First-principles data

rhombohedral ZnCd₆S₂Se₅ (R3m, No. 160), -2.4% (0001) biaxial strain by DFT-PBEsol => hole conductivity effective mass (directional harmonic mean) 0.194 m_e, strain energy Es 9.489 meV/atom, half-trace of the in-plane stress tensor (compression negative) -2.272 GPa
tetragonal intermetallic MnSnAl (P4₂/mmc, No. 131), same cell size and shape as MnGaAl by DFT-PBEsol => lowest optical phonon frequency at Γ (imaginary shown as negative) 57.84 cm⁻¹
Mn3SnN (Cmcm) by DFT-r2SCAN (remark: doubtful: it relaxed to a cell whose proportions differ from the given one's by over 8%) => mean density of states in a window of roughly ±0.2 eV centred on EF 0.599 states/eV per atom, spin polarization ratio near the Fermi energy -14.32 %, G_Hill 43.62 GPa, E_VRH 100.8 GPa, maximum local spin moment 3.392 μ_B, isotropic Poisson ratio (VRH) 0.156; vs measured: Mn3SnN (Pm-3m): ordered moment = 2.5 μB (powder, for Mn, 250 K, neutron diffraction)
orthorhombic intermetallic TiHg (Pmma, No. 51), same cell size and shape as TiAu by DFT-r2SCAN => lowest optical phonon frequency at Γ (imaginary shown as negative) 68.73 cm⁻¹
orthorhombic Zr₂WO₁₂P₂, Oᵢ by r2SCAN with HSE06 band edges => unpaired electron count at charge +1 1, unpaired electron count at charge 0 0.00, unpaired electron count at charge -1 1, unpaired electron count at charge -2 0.00
GdBi2O4I (P4/mmm), at 300 K by DFT-r2SCAN => median mean free path of heat carriers 22 nm, v_median of heat-carrying phonons 1.9 km s⁻¹, median lifetime of heat-carrying phonons 13 ps
InGeS3 (P-31m), Ge vacancy by r2SCAN+rVV10 with HSE06 band edges (remark: further charges may be stable) => unpaired electron count at charge +2 0.00, unpaired electron count at charge +1 1, unpaired electron count at charge 0 0.00, unpaired electron count at charge -2 0.00
AlSb/In₀.₆₂₅Al₀.₃₇₅As₀.₈₁₂₅Sb₀.₁₈₇₅ heterojunction grown on InAs(110) by HSE06 + SOC => conduction band offset of In₀.₆₂₅Al₀.₃₇₅As₀.₈₁₂₅Sb₀.₁₈₇₅ with respect to AlSb -0.909 eV, valence band offset of AlSb with respect to In₀.₆₂₅Al₀.₃₇₅As₀.₈₁₂₅Sb₀.₁₈₇₅ 0.231 eV, calculated band gap of AlSb 1.362 eV, calculated band gap of In₀.₆₂₅Al₀.₃₇₅As₀.₈₁₂₅Sb₀.₁₈₇₅ 0.684 eV
triclinic NiTiO₃ (nickel titanium oxide) (P1, No. 1) by DFT-HSE06 => calculated direct gap Eg^dir 3.64 eV
trigonal Pt₂Se₃Te (P3m1, No. 156), uniaxial [11̄00] strain of +2%, laterally clamped by rVV10 => lowest optical phonon frequency at Γ (imaginary shown as negative) 29.70 cm⁻¹
Fr3Fe2Cl9 (P63/mmc), at 300 K by r2SCAN+U+rVV10 => κL ∥ a (within one 100 nm grain) 0.51 W/(m K), lattice thermal conductivity along the b axis within a single 100 nm grain 0.51 W/(m K), single-grain lattice thermal conductivity κl (c axis, 100 nm grain) 0.44 W/(m K)
orthorhombic NaLiMgF₄ (sodium lithium magnesium fluoride) (Imma, No. 74) by DFT-r2SCAN => energy above hull (E_hull) 62 meV/atom, cohesive energy Ec 4.48 eV atom⁻¹, density 2.64 g/cm3
tetragonal intermetallic Hf₄ZrCu (P4/mmm, No. 123) by DFT-r2SCAN => single-crystal elastic constant C11 188 GPa, single-crystal elastic constant C12 57.2 GPa, single-crystal elastic constant C13 87.4 GPa, single-crystal elastic constant C33 140 GPa, single-crystal elastic constant C44 61.7 GPa, single-crystal elastic constant C66 37.1 GPa
tetragonal SbGaO₂Se (P4mm, No. 99), -1.5% (001) biaxial strain by DFT-HSE06 => atomic volume 16.1 A^3/atom
cubic intermetallic Ti₆PdBi (Pm3̄, No. 200), neutral V_Pd, 32-atom simulation cell, with respect to the elemental phases by DFT-r2SCAN => E_f 4.70 eV
antimonselite (Sb₂Se₃), I_Se (3-fold site), 1/24 substitution by r2SCAN+D3(BJ) => a 12.01 Å, lattice parameter b 4.047 Å, lattice parameter c 11.60 Å, average of the 3 shortest interatomic distances from the doping site 3.157 Å, volumetric strain based on volume per atom 2.119 %